DFT results

crystal & symmetry & functional & remark & result & lab value \\
\hline
Heusler LiPd2Ge & Fm-3m & r2SCAN+rVV10 & - & longitudinal speed of sound 4.58 km/s; transverse speed of sound 1.97 km/s; Debye temperature 262 K & Debye temperature = 244 K (from the heat capacity's T³ term, on a polycrystal) \\
melt-quenched amorphous Si-B-O-N (cation ratio Si:B = 77:23, N/(N+O) = 0.48) & - & r2SCAN+rVV10 & a learned potential made the glass & longitudinal speed of sound 7.93 km/s; transverse speed of sound 4.54 km/s & - \\
YbB6 (ytterbium boride) & Pm-3m & MS2 & - & longitudinal speed of sound 6.96 km/s; transverse speed of sound 3.85 km/s; Debye temperature 537 K & Debye temperature = 763 K \\
MgAl2O4 spinel & Fd-3m & r2SCAN & - & longitudinal speed of sound 9.79 km/s; transverse speed of sound 5.47 km/s; Debye temperature 844 K & longitudinal speed of sound = 9.95 km/s (spinel), transverse speed of sound = 5.504 km/s (spinel, single crystal, 298 K, Hill average from single-crystal elastic constants, ultrasonic pulse), Debye temperature = 879 K (from elastic constants, from Voigt-Reuss-Hill speeds of measured elastic constants) \\
NaAlGe (sodium aluminum germanide) & P4/nmm & vdW-DF-cx & - & longitudinal speed of sound 4.64 km/s; transverse speed of sound 2.69 km/s; Debye temperature 319 K & - \\
melt-quenched amorphous B0.56La0.37Si0.07Ox & - & r2SCAN+rVV10 & a learned potential made the glass & longitudinal speed of sound 4.68 km/s; transverse speed of sound 2.37 km/s & - \\